rock-salt PbTe (Fm-3m) / PET-OMAD-S (machine-learned potential) / longitudinal speed of sound in a polycrystal 2.816 km/s / transverse speed of sound in a polycrystal 1.543 km/s / elastic Debye temperature 159.1 K; vs observed: longitudinal speed of sound 2807 m/s, transverse speed of sound 1610 m/s (300 K, ultrasonic pulse-echo), Debye temperature 127 K (NaCl type, 298 K, diffraction, X-ray Debye-Waller factors)
TiSiC2 (P-4m2, No. 115), -1% biaxial strain in the (110) plane / PBEsol / longitudinal speed of sound in a polycrystal 9.047 km/s / transverse speed of sound in a polycrystal 4.487 km/s / elastic Debye temperature 664.4 K
sphalerite zinc telluride, at 3 GPa / PET-OMAD-S (machine-learned potential) / longitudinal speed of sound in a polycrystal 3.955 km/s / transverse speed of sound in a polycrystal 1.962 km/s / elastic Debye temperature 219.8 K; vs observed: ZnTe (F-43m): Debye temperature 225 K (from low-temperature elastic constants, on a single crystal); ZnTe (F-43m) at ambient pressure: longitudinal speed of sound 3.8 km/s (298 K)
L12 Ag3Mg / PET-OMAD-S (machine-learned potential) / longitudinal speed of sound in a polycrystal 4.024 km/s / transverse speed of sound in a polycrystal 2.071 km/s / elastic Debye temperature 268.9 K
NbRh3 (Pm-3m) / PET-MAD-S 1.6 (machine-learned potential) / longitudinal speed of sound in a polycrystal 6.023 km/s / transverse speed of sound in a polycrystal 3.416 km/s / elastic Debye temperature 464.2 K
Si3C5 (P-43m, No. 215) / LDA / longitudinal speed of sound in a polycrystal 12.95 km/s / transverse speed of sound in a polycrystal 8.233 km/s / elastic Debye temperature 1298 K
B32 LiGa / PBEsol / longitudinal speed of sound in a polycrystal 4.555 km/s / transverse speed of sound in a polycrystal 2.708 km/s / elastic Debye temperature 365.6 K
L12 AlCu3 (Pm-3m, No. 221) / PBEsol / longitudinal speed of sound in a polycrystal 5.422 km/s / transverse speed of sound in a polycrystal 2.659 km/s / elastic Debye temperature 388.2 K
rock-salt RbCl (Fm-3m) / PBE / longitudinal speed of sound in a polycrystal 3.024 km/s / transverse speed of sound in a polycrystal 1.694 km/s / elastic Debye temperature 167.6 K; vs observed: longitudinal speed of sound 3.08 km/s (at 298 K), transverse speed of sound 1.62 km/s (B1, polycrystal), Debye temperature 165 K
Ti3RuOs2 (P-3m1, No. 164) / LDA / longitudinal speed of sound in a polycrystal 6.020 km/s / transverse speed of sound in a polycrystal 3.287 km/s / elastic Debye temperature 453.2 K
ordered SrTe0.25Se0.75 (Pm-3m, No. 221) / PBEsol / longitudinal speed of sound in a polycrystal 4.070 km/s / transverse speed of sound in a polycrystal 2.386 km/s / elastic Debye temperature 249.2 K
ZrNi2Sn (Fm-3m, No. 225) / PET-OMAD-S (machine-learned potential) / longitudinal speed of sound in a polycrystal 4.847 km/s / transverse speed of sound in a polycrystal 2.298 km/s / elastic Debye temperature 311.5 K; vs observed: Debye temperature 318 K (Heusler)
MgO (Fm-3m) / PBE / longitudinal speed of sound in a polycrystal 9.394 km/s / transverse speed of sound in a polycrystal 5.821 km/s / elastic Debye temperature 898.4 K; vs observed: longitudinal speed of sound 9.696 km/s (rock salt, 293 K, Hill average of single-crystal constants, resonance), transverse speed of sound 6.049 km/s (rock salt, 300 K, Hill average from single-crystal constants, ultrasonic pulse), Debye temperature 942 K (298 K, from elastic constants, sound velocities)
Y2MgB6 (R-3m, No. 166) / PBEsol / longitudinal speed of sound in a polycrystal 8.832 km/s / transverse speed of sound in a polycrystal 5.548 km/s / elastic Debye temperature 814.3 K
TiRuAl (I4mm, No. 107) / PBEsol / longitudinal speed of sound in a polycrystal 6.460 km/s / transverse speed of sound in a polycrystal 3.439 km/s / elastic Debye temperature 469.7 K
half-Heusler MgAuSn (F-43m, No. 216) / PET-OMAD-S (machine-learned potential) / longitudinal speed of sound in a polycrystal 3.635 km/s / transverse speed of sound in a polycrystal 1.899 km/s / elastic Debye temperature 225.8 K
CsCl-type CsI (Pm-3m) / PBEsol / longitudinal speed of sound in a polycrystal 2.225 km/s / transverse speed of sound in a polycrystal 1.295 km/s / elastic Debye temperature 119.4 K; vs observed: longitudinal speed of sound 2.225 km/s (CsCl type, 286 K, Hill average of single-crystal elastic constants, ultrasonic pulse), transverse speed of sound 1.276 km/s (CsCl type, 286 K, Hill average of single-crystal elastic constants, ultrasonic pulse), Debye temperature 102 K
LiAg7 (Fm-3m, No. 225) / GFN1-xTB (tight binding) / longitudinal speed of sound in a polycrystal 3.780 km/s / transverse speed of sound in a polycrystal 1.574 km/s / elastic Debye temperature 200.8 K
D022 TaGa3 / r²SCAN / longitudinal speed of sound in a polycrystal 5.030 km/s / transverse speed of sound in a polycrystal 2.954 km/s / elastic Debye temperature 390.6 K
Ge5C3 (P-43m, No. 215) / PET-OMAD-S (machine-learned potential) / longitudinal speed of sound in a polycrystal 6.560 km/s / transverse speed of sound in a polycrystal 3.893 km/s / elastic Debye temperature 528.5 K
rock-salt MgS (Fm-3m), +3% shear strain between [110] and [001] / PBEsol / longitudinal speed of sound in a polycrystal 7.501 km/s / transverse speed of sound in a polycrystal 4.515 km/s / elastic Debye temperature 573.9 K
NbRu2Al (Fm-3m, No. 225) / PET-OMAD-S (machine-learned potential) / longitudinal speed of sound in a polycrystal 6.532 km/s / transverse speed of sound in a polycrystal 3.674 km/s / elastic Debye temperature 500.8 K
Ag2AlInTe4 (I-4) / PBEsol / longitudinal speed of sound in a polycrystal 3.450 km/s / transverse speed of sound in a polycrystal 1.663 km/s / elastic Debye temperature 176.4 K
Nb2MoB6 (R-3m, No. 166) / PBE / longitudinal speed of sound in a polycrystal 8.780 km/s / transverse speed of sound in a polycrystal 5.184 km/s / elastic Debye temperature 818.9 K
Sn3Si5 (P-43m) / GFN1-xTB (tight binding) / longitudinal speed of sound in a polycrystal 5.150 km/s / transverse speed of sound in a polycrystal 2.522 km/s / elastic Debye temperature 286.2 K
YSeH (P-6m2), +0.8% uniaxial strain along [11-20] / PBEsol / longitudinal speed of sound in a polycrystal 5.588 km/s / transverse speed of sound in a polycrystal 3.460 km/s / elastic Debye temperature 450.1 K
ScRh (R-3m, No. 166) / PET-OMAD-S (machine-learned potential) / longitudinal speed of sound in a polycrystal 5.207 km/s / transverse speed of sound in a polycrystal 2.571 km/s / elastic Debye temperature 340.1 K; vs observed: ScRh (CsCl type, Pm-3m): Debye temperature 409 K (calorimetric, extrapolated to 0 K)
CoAl5 (P2/m) / r²SCAN / longitudinal speed of sound in a polycrystal 7.532 km/s / transverse speed of sound in a polycrystal 4.336 km/s / elastic Debye temperature 591.2 K
diamond cubic Si (Fd-3m) / PET-OMAD-S (machine-learned potential) / longitudinal speed of sound in a polycrystal 8.176 km/s / transverse speed of sound in a polycrystal 4.671 km/s / elastic Debye temperature 568.8 K; vs observed: longitudinal speed of sound 8.929 km/s (298 K, quasi-isotropic), transverse speed of sound 5.344 km/s (cubic, 0 K), Debye temperature 658 K (value at 0 K)
antifluorite sodium oxide, at 7.5 GPa / PET-OMAD-S (machine-learned potential) / longitudinal speed of sound in a polycrystal 6.788 km/s / transverse speed of sound in a polycrystal 3.631 km/s / elastic Debye temperature 519.7 K
KI (Fm-3m) / PBEsol / longitudinal speed of sound in a polycrystal 2.525 km/s / transverse speed of sound in a polycrystal 1.383 km/s / elastic Debye temperature 130.9 K; vs observed: longitudinal speed of sound 2.496 km/s (NaCl structure, polycrystal, derived from elastic constants and density, VRH average), transverse speed of sound 1.387 km/s (rock salt, single crystal, 298 K, Hill average of single-crystal constants, ultrasonic pulse), Debye temperature 132 K (rocksalt, calorimetric, low-temperature limit)
zinc-blende cadmium telluride (F-43m, No. 216), -2% biaxial strain in the (001) plane / PBEsol / longitudinal speed of sound in a polycrystal 3.247 km/s / transverse speed of sound in a polycrystal 1.522 km/s / elastic Debye temperature 157.9 K; vs observed: unstrained CdTe (zinc blende, F-43m): Debye temperature 163 K (from elastic constants); unstrained CdTe (zincblende, F-43m): longitudinal speed of sound 3.4 km/s (300 K), transverse speed of sound 1.7 km/s (300 K)